DFT results

FeIr2 (space group Cmcm) by r2SCAN => energy of formation -0.05 eV per atom
wurtzite BP by LDA => volume 11.3 Å³ per atom [measured: BP (F-43m): volume = 11.68 Å³/atom (diffraction)]